DFT results

With r²SCAN+rVV10 with HSE06 band edges, we obtain for P6/mmm YSi2(11-20) on R-3m CuGaO2(01-12) (remark: this method failed a lab check: a barrier's change between two metals on one substrate) an n-type Schottky barrier height of 0.539 eV and a p-type Schottky barrier height of 1.90 eV.
With r2SCAN meta-GGA, we obtain for AlTaB (Cmcm) a 5d-projected electron count per Ta site in the occupied bands of 4.1, a barycentre of the filled part of the Ta 5d band referenced to the Fermi energy of -3.11 eV, a 3p-projected electron count per Al site in the occupied bands of 2.1, a barycentre of the filled part of the Al 3p band referenced to the Fermi energy of -4.01 eV, a 2p-projected electron count per B site in the occupied bands of 2.5 and a barycentre of the filled part of the B 2p band referenced to the Fermi energy of -5.16 eV.
With HSE06 hybrid DFT, we obtain for AuCd-type PtMo an a of 4.447 Å, a b-axis lattice constant of 2.710 Å and a cell parameter along the c axis of 4.943 Å. In the lab, it shows a = 4.475, b = 2.729, c = 4.914 Å (on the paper's own axes).
Calculations on Al3Cu2PdHf3 (P-62m) with r2SCAN meta-GGA yield a ρλ along the worst axis of 41.4 ×10⁻¹⁶ Ω m².
Calculations on ScNiSrSe3 (Cmcm) with r2SCAN meta-GGA yield a Vzz(Sr) of 2.09 ×10²¹ V/m², a quadrupole asymmetry parameter for strontium of 0.43, a modulus of the strontium nuclear quadrupole coupling e²Qq/h of 15.4 MHz, a maximum strontium nuclear quadrupole resonance (NQR) frequency of 2.53 MHz, a Vzz(Ni) of 10.0 ×10²¹ V/m² and a quadrupole asymmetry parameter for nickel of 0.29.
With MACE-MPA-0 (machine-learned potential), we obtain for ordered Hf0.5Ti1.5CAs (P3m1) an elastic stiffness c44 of 117.4 GPa, a νH of 0.269, a longitudinal sound velocity vl (polycrystalline) of 6.278 km/s, a transverse acoustic velocity vT in polycrystalline form of 3.529 km/s and a Debye temperature from elastic constants of 486.3 K.
Calculations on Np2CoRbS4 (Cmcm) with r2SCAN meta-GGA yield a 4p-projected electron count per Rb site in the occupied bands of 6.0, a barycentre of the filled part of the Rb 4p band referenced to the Fermi energy of -11.84 eV, a 3d-projected electron count per Co site in the occupied bands of 7.7, a barycentre of the filled part of the Co 3d band referenced to the Fermi energy of -2.28 eV, a 6d-projected electron count per Np site in the occupied bands of 2.1 and a 5f-projected electron count per Np site in the occupied bands of 4.2.
With r2SCAN meta-GGA, we obtain for AgLa2Si3 (Fmmm) a K0 of 89 GPa.
With r2SCAN meta-GGA, we obtain for Co5TiSc4 (P4/mmm) an imaginary part of the interband dielectric function at 0.5 eV of 31, an imaginary part of the interband dielectric function at 0.75 eV of 22, an imaginary part of the interband dielectric function at 1 eV of 16, an imaginary part of the interband dielectric function at 1.25 eV of 14, an imaginary part of the interband dielectric function at 1.5 eV of 13 and an imaginary part of the interband dielectric function at 2 eV of 17.
Calculations on ScSbTe (I4/mmm) with r²SCAN+rVV10 yield a V/N of 25 A^3/atom.
Calculations on Y3TiFe8 (R3m) with r2SCAN meta-GGA yield a ρλ along the worst axis of 26.5 ×10⁻¹⁶ Ω m² and a transport spin polarization of 66 %.
With r2SCAN meta-GGA, we obtain for Y5P (R-3m) a V/N of 31 A^3/atom.
Calculations on CoMnGe (P63/mmc) (uniaxial strain ε = -2.25% along [11-20]) with GGA-PBEsol yield a DOS within ~0.2 eV of EF of 0.805 states/eV per atom, a spin polarization near EF of -12.55 %, a maximum local spin moment of 2.453 μB, a ΔE vs. the undeformed cell of 4.771 meV per atom and a uniaxial stress (+ tensile, − compressive) of -5.738 GPa. Experiment gives CoMnGe (hexagonal Ni2In-type, P63/mmc) an ordered moment of 2.4 μB (for Mn, NMR).
Calculations on Au2Pd3Sc2 (C2/m) with r2SCAN meta-GGA yield a bare intraband plasma frequency ħω_p of 3.70 eV, an unscreened plasma energy (minimum over polarisation directions) of 3.21 eV, a lowest plasmon frequency of 10.43 eV, a solar absorptance αs (opaque) of 47 %, a luminous transmittance of a 10 nm thick film of 28 % and a width of the hyperbolic region of 0.00 eV.
With r²SCAN+rVV10, we obtain for LiSbSe2 (Fd-3m) a formation energy per atom of -0.7 eV/atom.
Calculations on SnPd6Cr (P4/mmm) with r2SCAN meta-GGA yield a net spin moment of 0.0 Bohr magnetons per atom.
With r²SCAN+rVV10, we obtain for MnCsSe2 (C2/c) an elastic constant C44 of 4.8 GPa, an elastic constant C55 of 11.4 GPa, an elastic constant C66 of 4.8 GPa, an elastic constant C15 of -5.4 GPa, an elastic constant C25 of 0.1 GPa and an elastic constant C35 of -4.6 GPa.
Calculations on MgCa3Te4 (Cmmm) with r2SCAN meta-GGA yield a K0 of 42 GPa.
Calculations on La_Hf–C_O in m-HfO2 with r2SCAN meta-GGA (remark: the host may rearrange around C_O–La_Hf(+5); C_O–La_Hf(+5) may not be converged) yield a (+5/+3) transition level above the valence band of 1.38 eV.
Calculations on LaFeN3 (P-1) with r2SCAN meta-GGA yield a maximum integrated spin magnetization within an atomic sphere of 2.29 μB.
Calculations on HoAu3 (Pmmn) with DFT-LDA yield an a of 4.913 Å, a b-axis lattice constant of 5.920 Å and a cell parameter along the c axis of 5.035 Å. Measurements on it find a = 4.966, b = 6.06, c = 5.086 Å (diffraction, on the paper's own axes).
With HSE06 hybrid DFT, we obtain for MnGeO3 ilmenite a theoretical Eg of 3.5 eV.
With r2SCAN meta-GGA, we obtain for IrCoCrMo (Pmmm) a Vzz(Cr) of -0.98 ×10²¹ V/m² and a quadrupole asymmetry parameter for chromium of 0.28.
Calculations on InCu2Y2 (Immm) with r2SCAN meta-GGA yield a mass density of 6.602 g/cm3, a mean distance to the closest neighbouring atom of 2.716 Å, an a of 4.347 Å, a b-axis lattice constant of 5.800 Å, a cell parameter along the c axis of 8.375 Å and an avg. NN distance at the Cu site (10 neighbors) of 2.938 Å.